Compound & Symmetry & Case & Functional & Remark & Result & observed \\
\hline
NaDySe$_2$ & R$\bar{3}$m, No. 166 & free carriers (electrons) & r²SCAN + spin-orbit coupling & - & Seebeck coefficient at 900 K and a carrier concentration of 1e+18 cm⁻³ -673 μV/K; Seebeck coefficient at 900 K and a carrier concentration of 1e+19 cm⁻³ -476 μV/K; Seebeck coefficient at 900 K and a carrier concentration of 1e+20 cm⁻³ -281 μV/K; Seebeck coefficient at 900 K and a carrier concentration of 1e+21 cm⁻³ -115 μV/K & - \\
NiAs-type PtPb & - & - & r²SCAN & - & heat of formation -0.31 eV atom⁻¹ & formation enthalpy -69.39 kJ/mol, or -0.3596 eV/atom (high-temperature direct synthesis calorimetry) \\
IrPdZnSn & I$\bar{4}$m2, No. 119 & - & r²SCAN & - & real part of the dielectric function at 633 nm -0.99; Im(ε) at 633 nm 12 & - \\
Tl$_2$Tb$_2$HfSe$_6$ & C2/m, No. 12 & - & r²SCAN+rVV10 & - & heat of formation -1.57 eV atom⁻¹ & - \\
Ag2 Mg1 Si1 Te4 & I$\bar{4}$, no. 82 & - & r²SCAN & - & G 14 GPa; Young's modulus of elasticity 38 GPa & - \\
Tl$_2$AgUBr$_8$ & P2/m, No. 10 & - & r²SCAN+U & - & theoretical minimum direct band gap 0.97 eV; theoretical E$_g$^SOC 0.83 eV & - \\
Hf$_3$TiO$_8$ & P$\bar{1}$, No. 2 & substitutional Nb on the Hf site, lattice site 2i, frac. coords [0.22, 0.79, 0.77] & HSE & further charges may be stable & spectral width of the emission at T = 300 K (h⁺ capture, initial q = 0) 0.63 eV & - \\
Sr2ZnWO6 & P21/c & interstitial H, in the growth that favours it most & r²SCAN with HSE06 band edges & The perfect crystal gains by a distortion that a defect or a carrier set off in another calculation, so it is probably unstable at 0 K, and these numbers are for the undistorted form & defect formation energy at the valence band maximum (q = +1) -1.68 eV; defect formation energy at the valence band maximum (q = 0) 1.98 eV; defect formation energy at the valence band maximum (q = -1) 6.50 eV & - \\
LiZnGe & F$\bar{4}$3m, No. 216 & - & GGA-PBEsol & - & G 21 GPa; Young's modulus of elasticity 56 GPa & - \\
K$_2$SrCr$_2$O$_8$ & R$\bar{3}$m, No. 166 & mobile holes (h⁺) & HSE06 + spin-orbit coupling & - & Seebeck coefficient at 300 K and a carrier concentration of 1e+18 cm⁻³ 663 μV/K; Seebeck coefficient at 300 K and a carrier concentration of 1e+19 cm⁻³ 465 μV/K; Seebeck coefficient at 300 K and a carrier concentration of 1e+20 cm⁻³ 269 μV/K; Seebeck coefficient at 300 K and a carrier concentration of 1e+21 cm⁻³ 102 μV/K & - \\
Hg$_3$SeS & P2$_1$/m, No. 11 & - & r²SCAN+rVV10 & - & E$_{hull}$ 93 meV atom⁻¹; cohesive energy per atom 1.71 eV atom⁻¹; D$_{calc}$ 8.59 g/cc; heat of formation with spin-orbit effects included -0.104 eV atom⁻¹ & - \\
Zn(NO$_3$)$_2$ & Pa$\bar{3}$, No. 205 & - & r²SCAN & - & electron density-of-states effective mass 29 m₀; conduction-band effective DOS at 300 K 3.8e+21 per cm³; energy separation to the next conduction band 0.00 eV; hole effective mass 4.6 m₀; density of states effective mass of holes 8.4 m₀; valence band effective density of states N$_v$ at 300 K 6.1e+20 per cm³ & - \\
Ag$_2$HfF$_6$ & P$\bar{6}$2m, No. 189 & excess electron self-trapped as a small polaron & r²SCAN & no self-trapped carrier was found & E$_{ST}$ 0.00 eV & - \\
NiGe(101)/Ge(111) interface with Te substituted for Ge & - & impurity sheet density 1.79×10¹⁴ cm⁻² & HSE & an idealized interface; the same calculation in r2SCAN failed its lab check & n-type SBH 0.39 eV; p-type Schottky barrier height 0.36 eV & - \\
Sc$_2$GaN$_3$ & Immm, No. 71 & - & PBEsol on HSE06 bands + spin-orbit coupling & - & directionally averaged electron mobility at 300 K 199.2 cm²/(V s); directionally averaged electron mobility in the plane of the applied strain at T = 300 K 152.5 cm²/(V s); mobility of electrons along the normal to the strained plane at T = 300 K 292.7 cm²/(V s); orientation-averaged mobility of holes at 300 K 99.86 cm²/(V s); mean mobility of holes parallel to the strained plane at 300 K 92.12 cm²/(V s); hole drift mobility perpendicular to the plane of strain (T = 300 K) 115.3 cm²/(V s) & - \\
Cd$_2$ZnTe$_3$ & P3m1, No. 156 & - & B1WC & - & theoretical minimum direct energy gap 1.446 eV & - \\
ScBi$_3$Ti$_2$O$_9$ & C2/m, No. 12 & - & GGA-PBEsol & - & D$_{calc}$ 7.908 g/cc; average nearest-neighbor distance 2.017 Å; lattice constant a 16.74 Å; unit cell dimension b 5.491 Å; c 4.166 Å; conventional unit-cell parameter β 91.51 degrees & - \\
MgBr2 on SnS2 & - & - & r²SCAN+rVV10 with HSE06 band edges & - & conduction band offset E$_c$(MgBr$_2$) − E$_c$(SnS$_2$) 2.77 eV & - \\
ZrTaCr$_4$ & F$\bar{4}$3m, No. 216 & - & r²SCAN & - & bare plasma frequency ω$_{pl}$ 4.45 eV; root-mean-square Fermi velocity 4.50 ×10⁵ m/s; ρ$_{0λ}$ product 11.5 ×10⁻¹⁶ Ω m² & - \\
CsAg$_2$BrCl$_2$ & P2$_1$/m, No. 11 & - & r²SCAN+rVV10 & - & electron density-of-states effective mass 0.48 m₀; conduction-band effective DOS at 300 K 8.4e+18 per cm³; energy separation to the next conduction band 2.32 eV; hole effective mass 3.1 m₀; density of states effective mass of holes 5.6 m₀; valence band effective density of states N$_v$ at 300 K 3.3e+20 per cm³ & - \\
CaMnIrSi$_2$ & I$\bar{4}$m2, No. 119 & - & r²SCAN & - & Ca magnetic moment -0.04 Bohr magnetons; Mn magnetic moment 2.93 Bohr magnetons; Ir magnetic moment -0.03 Bohr magnetons; Si magnetic moment -0.08 Bohr magnetons & - \\
CdZnPb$_2$Sb$_4$ & I$\bar{4}$, No. 82 & - & GGA-PBEsol & - & mean atomic volume 34.0 Å3/atom & - \\
ZrTe$_3$ & P2$_1$/m, No. 11 & at 300 kelvin & r²SCAN+rVV10 & - & median heat-carrier speed in the least thermally conductive direction 1.1 km s⁻¹; median phonon lifetime (heat-carrying modes, minimum-κ direction) 58 ps & - \\
La$_3$NiRh$_8$ & R$\bar{3}$m, No. 166 & - & r²SCAN & - & D$_{calc}$ 10.1 g/cc & - \\